Simulation summary

- hexagonal molybdenum tantalum telluride (MoTaTe4) (P-6m2), Sc_{Mo} center, 1/4 substitution: rev-vdW-DF2 lattice constant a 3.651 Å, lattice constant c 13.76 Å, mean distance from the doped site to its 6 nearest neighbours 2.844 Å, change in volume per atom 1.531 %
- w-BN: DFT-PBEsol lattice constant a 2.542 Å, lattice constant c 4.205 Å, density 3.501 g/cm³, mean distance to the nearest neighbour 1.560 Å, shortest distance from N to its first shell of neighbours 1.560 Å, longest distance from N to its first shell of neighbours 1.575 Å; vs measured: a = 2.55, c = 4.213 Å (w-BN, 298 K, X-ray structural analysis), density = 3.48 g/cm³ (wurtzite, 300 K)
- TaWS3Se (P3m1), Cl substituting for S (site 2 of 3), 1 in 12: r2SCAN+D3(BJ) lattice constant a 3.276 Å, lattice constant c 12.24 Å, mean distance from the doped site to its 3 nearest neighbours 2.494 Å, change in volume per atom -1.700 %
- BaCu2S2 (I4/mmm): DFT-PBEsol lattice constant a 3.839 Å, lattice constant c 12.39 Å, density 5.972 g/cm³, mean distance to the nearest neighbour 2.533 Å, shortest distance from Ba to its first shell of neighbours 3.215 Å, longest distance from Ba to its first shell of neighbours 3.215 Å; vs measured: a = 3.91 Å
- tetragonal hafnium zirconium titanium nitride (HfZrTiN3) (I4mm): DFT-PBEsol lattice constant a 3.143 Å, lattice constant c 13.32 Å, density 9.075 g/cm³, mean distance to the nearest neighbour 2.166 Å
- beta-Li3Sb, -1% uniaxial deformation along [111]: DFT (r2SCAN) lattice constant a 6.511 Å, density 3.432 g/cm³, mean distance to the nearest neighbour 2.799 Å, shortest distance from Li to its first shell of neighbours 2.798 Å, longest distance from Li to its first shell of neighbours 2.826 Å, mean transverse strain 0.018 %; vs measured: unstrained Li3Sb (β, BiF3 type, Fm-3m): a = 6.572 Å (low-temperature phase, below 923 K); unstrained Li3Sb (β, Fm-3m): density = 3.29 g/cm³
- tetragonal SiO2 (I4_1/amd): DFT-PBEsol lattice constant a 3.501 Å, lattice constant c 8.471 Å, density 3.844 g/cm³, mean distance to the nearest neighbour 1.766 Å, shortest distance between two atoms 1.766 Å; vs measured: SiO2 (phase not stated): density = 2.65 g/cm³ (crystalline)
- half-Heusler TiPdGe, at a pressure of 10 GPa: DFT-PBEsol lattice constant a 5.771 Å, density 7.841 g/cm³, mean distance to the nearest neighbour 2.499 Å, shortest distance from Pd to its first shell of neighbours 2.499 Å, longest distance from Pd to its first shell of neighbours 2.499 Å, change in volume -5.698 %
- hexagonal yttrium cadmium aluminum sulfide (Y3CdAlS7) (P6_3): DFT-PBEsol lattice constant a 9.570 Å, lattice constant c 6.181 Å, density 4.272 g/cm³, mean distance to the nearest neighbour 2.487 Å, mean distance from Al to its 4 nearest neighbours 2.253 Å
- tetragonal ordered Ga0.5Al0.5P (P-4m2), (110) in-plane biaxial strain of +2.4%: DFT-PBEsol lattice constant a 3.858 Å, lattice constant c 5.577 Å, density 3.176 g/cm³, mean distance to the nearest neighbour 2.380 Å, shortest distance from P to its first shell of neighbours 2.379 Å, longest distance from P to its first shell of neighbours 2.381 Å
- corundum-type In2O3, Pb_{In} center, 1/12 substitution: DFT-PBEsol lattice constant a 5.555 Å, lattice constant c 14.62 Å, mean distance from the doped site to its 6 nearest neighbours 2.295 Å, change in volume per atom 1.859 %
- anatase (TiO2), (110) in-plane biaxial strain of +1.5%: DFT-PBEsol lattice constant a 3.771 Å, lattice constant c 9.707 Å, density 3.845 g/cm³, mean distance to the nearest neighbour 1.934 Å, shortest distance from O to its first shell of neighbours 1.934 Å, longest distance from O to its first shell of neighbours 1.996 Å; vs measured: unstrained TiO2 (anatase, I41/amd): a = 3.784, c = 9.507 Å, density = 3.894 g/cm³ (298 K)
- Li4Mn3CoO8 (P2): PBE+U lattice constant a 5.291 Å, lattice constant b 5.695 Å, lattice constant c 5.308 Å, β of the conventional cell 113.7 °
- tetragonal lithium chromium fluoride (Li2CrF6) (P4_2/mnm), Sb_{Cr} center, 1/4 substitution: DFT-PBEsol lattice constant a 4.610 Å, lattice constant c 8.971 Å, mean distance from the doped site to its 6 nearest neighbours 1.908 Å, change in volume per atom 2.906 %
- hexagonal yttrium silver oxide (YAgO2) (P6_3/mmc), Cl_{O} center, 1/16 substitution: DFT-PBEsol lattice constant a 3.517 Å, lattice constant c 12.26 Å, mean distance from the doped site to its 4 nearest neighbours 2.711 Å, change in volume per atom 1.820 %
- cubic platinum bismuth selenide (PtBiSe) (P2_13): DFT-PBEsol lattice constant a 6.447 Å, density 11.97 g/cm³, mean distance to the nearest neighbour 2.650 Å; vs measured: a = 6.42 Å
- cubic ordered BaTe0.25Se0.75 (Pm-3m): DFT-PBE lattice constant a 6.785 Å, density 4.858 g/cm³, mean distance to the nearest neighbour 3.392 Å, mean distance from Ba to its 6 nearest neighbours 3.392 Å
- In4GaP5 (Cm), +3% biaxial strain in the (010) plane: DFT (LDA) lattice constant a 13.87 Å, lattice constant b 3.983 Å, lattice constant c 10.25 Å, density 4.602 g/cm³, mean distance to the nearest neighbour 2.482 Å, shortest distance from In to its first shell of neighbours 2.533 Å
- AlB2-type TaB2: DFT-PBEsol lattice constant a 3.085 Å, lattice constant c 3.286 Å, density 12.42 g/cm³, mean distance to the nearest neighbour 1.995 Å, shortest distance from Ta to its first shell of neighbours 2.423 Å, longest distance from Ta to its first shell of neighbours 2.423 Å; vs measured: a = 3.098, c = 3.241 Å (AlB2 type), density = 12.38 g/cm³
- trigonal ordered In0.5Ga0.5N (P3m1): DFT-PBEsol lattice constant a 3.354 Å, lattice constant c 5.501 Å, density 6.587 g/cm³, mean distance to the nearest neighbour 1.993 Å, shortest distance from In to its first shell of neighbours 2.103 Å, longest distance from In to its first shell of neighbours 2.171 Å
- L10 PdCd: DFT-PBEsol lattice constant a 3.003 Å, lattice constant c 3.673 Å, density 10.97 g/cm³, mean distance to the nearest neighbour 2.807 Å; vs measured: a = 3.028, c = 3.631 Å (diffraction)
- rhombohedral CdZn6Se3Te4 (R3m): DFT (r2SCAN) lattice constant a 4.228 Å, lattice constant c 72.86 Å, density 5.529 g/cm³, mean distance to the nearest neighbour 2.552 Å
- tetragonal ordered Sc0.5Al0.5N (P4/mmm), -1% uniaxial deformation along [110]: DFT-PBEsol lattice constant a 3.022 Å, lattice constant c 4.322 Å, density 4.204 g/cm³, mean distance to the nearest neighbour 2.124 Å, shortest distance from Sc to its first shell of neighbours 2.124 Å, longest distance from Sc to its first shell of neighbours 2.161 Å
- trigonal ordered Cd0.5Hg0.5Te (P3m1), Ga_{Hg} center, 1/9 substitution: DFT-PBEsol lattice constant a 4.614 Å, lattice constant c 7.461 Å, mean distance from the doped site to its 4 nearest neighbours 2.694 Å, change in volume per atom -0.318 %
- zincblende CdS (F-43m), (111) in-plane biaxial strain of -1%: DFT-PBEsol lattice constant a 5.814 Å, density 4.885 g/cm³, mean distance to the nearest neighbour 2.517 Å, shortest distance from Cd to its first shell of neighbours 2.517 Å, longest distance from Cd to its first shell of neighbours 2.520 Å, strain normal to the (111) plane 0.905 %; vs measured: unstrained CdS (F-43m): a = 5.835 Å (X-ray diffraction); unstrained CdS (cubic, F-43m): density = 4.83 g/cm³ (298 K)
- cubic BAs (F-43m): DFT-PBEsol lattice constant a 4.774 Å, density 5.232 g/cm³, mean distance to the nearest neighbour 2.067 Å, shortest distance from B to its first shell of neighbours 2.067 Å, longest distance from B to its first shell of neighbours 2.067 Å; vs measured: a = 4.777 Å (cubic, 298 K), density = 5.22 g/cm³
- tetragonal intermetallic WPt3 (I4/mmm), Re_{W} center, 20% Re-doped: DFT-PBE lattice constant a 3.916 Å, lattice constant c 8.064 Å, mean distance from the doped site to its 12 nearest neighbours 2.799 Å, change in volume per atom -0.311 %
- Heusler TiNi2Ga: DFT-PBEsol lattice constant a 5.809 Å, density 7.963 g/cm³, mean distance to the nearest neighbour 2.515 Å; vs measured: a = 5.88 Å (diffraction)
- GeSi3 (P3m1), -0.5% uniaxial strain along [0001]: DFT (r2SCAN) lattice constant a 3.868 Å, lattice constant c 6.360 Å, density 3.161 g/cm³, mean distance to the nearest neighbour 2.365 Å, shortest distance from Ge to its first shell of neighbours 2.381 Å, longest distance from Ge to its first shell of neighbours 2.406 Å
- rhombohedral Al2NP (R-3m): DFT-PBEsol lattice constant a 3.145 Å, lattice constant c 16.56 Å, density 3.476 g/cm³, mean distance to the nearest neighbour 2.219 Å
- wurtzite CdSe (P63mc), at 3 GPa: DFT-PBEsol lattice constant a 4.233 Å, lattice constant c 6.919 Å, density 5.919 g/cm³, mean distance to the nearest neighbour 2.592 Å, shortest distance from Se to its first shell of neighbours 2.592 Å, longest distance from Se to its first shell of neighbours 2.596 Å; vs measured: CdSe (P63mc) at ambient pressure: density = 5.74 g/cm³ (300 K); CdSe (wurtzite, P63mc) at ambient pressure: a = 4.298, c = 7.002 Å (298 K, X-ray diffraction)
- rhombohedral GeTe: DFT (r2SCAN) lattice constant a 4.187 Å, lattice constant c 11.03 Å, density 5.957 g/cm³, mean distance to the nearest neighbour 2.814 Å, shortest distance from Ge to its first shell of neighbours 2.814 Å, longest distance from Ge to its first shell of neighbours 3.292 Å; vs measured: a = 4.164, c = 10.69 Å (rhombohedral, 298 K, hexagonal axes), density = 6.19 g/cm³ (rhombohedral)